crystal & symmetry & case & measured & functional & remark & volume [Å³/atom] \\
\hline
Zr$_5$Ru$_4$Ga & No. 123 & - & - & r2SCAN meta-GGA & - & 17.6 \\
NH$_4$V(HPO$_3$)$_2$ & No. 36 & - & - & r2SCAN+U+rVV10 & - & 9.6 \\
HfTa$_2$ON$_4$ & No. 63 & - & - & r2SCAN meta-GGA & - & 13.3 \\
NiRh$_5$Zn$_4$ & No. 123 & - & - & r2SCAN meta-GGA & - & 13.2 \\
Hg$_4$As$_2$O$_7$ & No. 62 & - & volume = 16.95 Å³/atom (diffraction) & r2SCAN meta-GGA & - & 17.4 \\
Cu$_2$NiTe$_4$ & No. 74 & - & - & r2SCAN meta-GGA & - & 23.3 \\
Ba$_6$Ag$_5$Bi & No. 71 & - & - & r2SCAN meta-GGA & - & 35.3 \\
SrNi$_2$C$_2$ & No. 65 & - & - & r2SCAN meta-GGA & - & 15.0 \\
C$_{28}$H$_{26}$N$_4$S$_4$ & No. 2 & under an applied pressure of 3 GPa & C28H26N4S4 (P-1) at ambient pressure: volume = 10.55 Å³/atom (133 K, diffraction) & DFT-LDA & - & 8.2 \\
GaAlN2 & P3m1 & -1.2% biaxial strain in the (10-10) plane & - & DFT (PBEsol) & - & 10.8 \\
Pb2HgO2F2 & C2/m & - & - & r2SCAN meta-GGA & - & 18.5 \\
PbSnZn$_2$S$_4$ & No. 160 & - & - & SevenNet-l3i5 (machine-learned potential) & doubtful: it relaxed to a cell whose proportions differ from the given one's by over 8% & 25.0 \\
MgAg$_2$MnO$_4$ & No. 10 & -1.5% biaxial strain parallel to (001) & - & MACE-MPA-0 (machine-learned potential) & - & 12.1 \\
NbSiAs & P4/nmm & - & volume = 16.04 Å³/atom (diffraction) & DFT (PBEsol) & - & 15.8 \\
CdAs$_2$ (cadmium diarsenide) & No. 98 & -0.8% biaxial strain parallel to (100) & - & HSE06 hybrid DFT & - & 25.3 \\
Zr$_3$As$_2$P & No. 71 & - & - & r2SCAN meta-GGA & - & 19.8 \\